The first ionization potential is 14.53 eV for nitrogen, 13.62 eV for oxygen, 17.42 eV for fluorine and 21.56 eV for neon.